First-principles data

Crystal	Space group	Functional	Result
NaLiGd2Mg2Si2O8F4	I41/acd	an estimate of Ce³⁺'s light (r²SCAN+U ΔSCF and a learned potential's force constants)	estimated ΔE_Stokes(Ce³⁺) 0.35 eV; estimated FWHM of each of the two Ce³⁺ emission bands at 300 K 251 meV
ZrAu6Ga	C2/m	DFT (r2SCAN)	interband part of Im ε(ω) at a photon energy of 3 eV 17; interband part of Im ε(ω) at a photon energy of 5 eV 7.9